DFT results

PBEsol with the coupling to phonons predicts that CrB-type NbB (Cmcm) has a linear specific heat coefficient of 1.38 mJ/(mol K²). In the lab, it shows a Sommerfeld coefficient of 1.39 mJ/(mol K²) (roughly).
PBEsol with the coupling to phonons gives cobalt ditelluride (#58) a linear specific heat coefficient of 9.45 mJ/(mol K²). As measured, it has a Sommerfeld coefficient of 12.45 mJ/(mol K²) (below 7 K, from the heat capacity, on a single crystal).
PBEsol with the coupling to phonons gives rhombohedral molybdenum diboride a linear specific heat coefficient of 3.06 mJ/(mol K²). In the lab, MoB2 (phase not stated) shows a Sommerfeld coefficient of 3.39 mJ/(mol K²).
PBEsol with the coupling to phonons predicts that A15 niobium stannide has a linear specific heat coefficient of 82.33 mJ/(mol K²). Experiment gives Nb3Sn (Pm-3n) a Sommerfeld coefficient of 54 mJ/(mol K²) (sintered powder, in 52 kG field, extrapolated to 0 K).
PBEsol with the coupling to phonons predicts that niobium(II) oxide (#221) has a linear specific heat coefficient of 2.66 mJ/(mol K²). Measurements on NbO (Pm-3m) find a Sommerfeld coefficient of 2.48 mJ/(mol K²) (ordered defect NaCl).
PBEsol with the coupling to phonons gives nickel monosilicide (#59) a linear specific heat coefficient of 1.54 mJ/(mol K²). Measurements on NiSi (Pnma) find a Sommerfeld coefficient of 1.73 mJ/(mol K²).
PBEsol with the coupling to phonons predicts that AlB2-type zirconium boride has a linear specific heat coefficient of 0.73 mJ/(mol K²). Measurements on it find a Sommerfeld coefficient of 0.93 mJ/(mol K²).
PBEsol with the coupling to phonons gives LaSi2 (P6/mmm) a linear specific heat coefficient of 10.95 mJ/(mol K²). Measurements on LaSi2 (ThSi2 type, I41/amd) find a Sommerfeld coefficient of 6 mJ/(mol K²) (polycrystal).